Simulation summary

* CsZnCl3 [Pm-3m]: r2SCAN V/N 25.2 A^3/atom
* Zr6FeAl2 [P-62m, No. 189]: r2SCAN V/N 20.3 A^3/atom [measured: volume = 20.29 Å³/atom (diffraction)]
* rhombohedral lanthanum gallium oxide [R-3c, No. 167]: r2SCANh V/N 11.7 A^3/atom [measured: volume = 11.91 Å³/atom (diffraction)]
* wolframite-type nickel(II) molybdate: r2SCAN+U V/N 10.6 A^3/atom
* MgZn2Te3 [I-4m2]: PBE+D3 V/N 30.5 A^3/atom
* Ir3Sn [I4/mmm, No. 139]: r2SCAN V/N 15.4 A^3/atom
* TlTiB2O5F [Cc]: r2SCAN V/N 13.3 A^3/atom
* cubic CsClO4 [F-43m]: r2SCAN V/N 20.5 A^3/atom [measured: volume = 21.01 Å³/atom (diffraction)]